First-principles data

According to GGA-PBEsol, trigonal B2NP (P3m1) (remark: without LO-TO splitting) has a highest zone-center phonon of 964 cm-1.

According to optB88-vdW, cubic Lu3InP (Pm-3m) has a volume of 26.2 Å³/atom.

According to r²SCAN, SnNb2O6 (C2/c) has a density of 5.67 g/cm³, an energy above competing phases of -29 meV/atom and a cohesive energy of 6.27 eV/atom.

According to GGA-PBE, NiRuAl2 (P4/mmm) has a volume of 12.9 Å³/atom.

According to VASP (PBEsol), ZnTe with 5% MgTe, doped with 10^18 cm⁻³ Li, grown at 500 °C with anion share 0.4 and 10^−1 bar of hydrogen, annealed at 450 °C has a log10 of the holes per cm³ of 17.84, a log10 of the compensating charge per cm³ of 15.76 and a supersaturation of -0.322 eV.

According to r²SCAN, rhombohedral GaBAsSb (R3m) has a lattice constant a of 3.856 Å, a lattice constant c of 19.12 Å, a density of 5.609 g/cm³, a mean distance to the nearest neighbour of 2.229 Å, a shortest distance from As to its first shell of neighbours of 2.082 Å and a longest distance from As to its first shell of neighbours of 2.082 Å.

According to DFT-LDA, tetragonal Ni2Si (I4/mmm) has a density of states within about 0.2 eV of the Fermi level of 0.387 states/eV per atom and a mean Fermi velocity of 6.781 10⁵ m/s.

At the HSE (33% exact exchange) level, Na-doped SnSe (10^19 cm⁻³) grown at 450 °C with an anion share of 1 shows an acceptor level of 0.00300 eV.

According to r²SCAN+rVV10, tetragonal Cs2HgPdI6 (I4/mmm) has an electron effective mass of 0.46 m_e.

At the r²SCAN level, cubic KBH4 (Pm-3n) shows a theoretical band gap of 6.18 eV.

At the r²SCAN level, hexagonal SnNbSe2 (P63/mmc) shows a volume of 23.7 Å³/atom.

According to anisotropic Eliashberg theory in PBEsol, hexagonal Nb2BAs (P63/mmc) has a superconducting temperature by anisotropic Eliashberg theory of 0.0 K.

At the r²SCAN level, cadmium dolomite (MgCd(CO3)2) shows a theoretical least direct gap of 5.29 eV.

According to GGA-PBE, Cs2MnSnS4 (I-4) has a largest atomic moment of 3.94 μB, a magnetisation of 0.00 T and a lead of parallel spins over the best other order of -33 meV per magnetic atom.

According to r²SCAN, Li3Ca4RhN4 (Pm) has a magnetic moment of 0.00 μB/atom.

At the r²SCAN level, monoclinic Sr2ScNbO6 (P21/c) shows a formation energy of -3.42 eV/atom.

At the a learned potential, which relaxed it where DFT didn't level, hexagonal LuMgCd (P-6m2) shows a volume, as a learned potential alone relaxes it of 23.55 Å³ per atom, a formation energy, as a learned potential alone relaxes it of -0.182 eV per atom and an energy above rivals, as a learned potential alone relaxes it of 33 meV per atom.

According to r²SCAN, monoclinic LiSi2As3 (Cc) (temperature: 300, grain: 50) has a lattice thermal conductivity in its best direction at 300 K by the Boltzmann equation in r2SCAN of 17.35 W/(m K), a mean lattice thermal conductivity with one isotope of each element at 300 K by the Boltzmann equation in r2SCAN of 15.56 W/(m K), a share of the heat-carrying phonons' scattering that is by four-phonon collisions at 300 K by the Boltzmann equation in r2SCAN of 11 %, a free path beyond which half of the heat is carried at 300 K by the Boltzmann equation in r2SCAN of 167.0 nm and a share of the lattice thermal conductivity in r2SCAN at 300 K that is left in grains of 50 nm of 33 %.

At the GGA-PBEsol level, Ti2AlN MAX phase (-3% biaxial strain in (0001), no Poisson relaxation) shows a resistivity from phonons at 300 K (in the basal plane) of 13.37 μΩ cm, a resistivity from phonons at 300 K (along c) of 19.55 μΩ cm, an electron-phonon coupling constant λ of 0.229 and an electrons' mean free path at 300 K of 10.06 nm. Experimentally, unstrained Ti2AlN (MAX phase, P63/mmc) has a resistivity of 25 μΩ cm (300 K, residual resistivity ratio 8.5). Experimentally, unstrained Ti2AlN (P63/mmc) has a resistivity of 39 μΩ cm (295 K).

At the DFT-LDA level, hexagonal La2O2S (P-3m1) (at 4 GPa) shows a hole mass (harmonic mean over directions) of 1.498 m_e.

At the anisotropic Eliashberg theory in PBEsol level, orthorhombic La2NiPt (Amm2) shows a superconducting temperature by anisotropic Eliashberg theory of 0.6 K.

At the r²SCAN+U+rVV10 level, monoclinic FeOsCl8 (P2) shows a volume of 24.1 Å³/atom.

According to GGA-PBEsol, tetragonal BaMg4 (I4/mmm) has a volume of 31.0 Å³/atom.

According to PET-OMAD-S (machine-learned potential), tetragonal Ge3C (P-4m2) has a volume of 16.8 Å³/atom.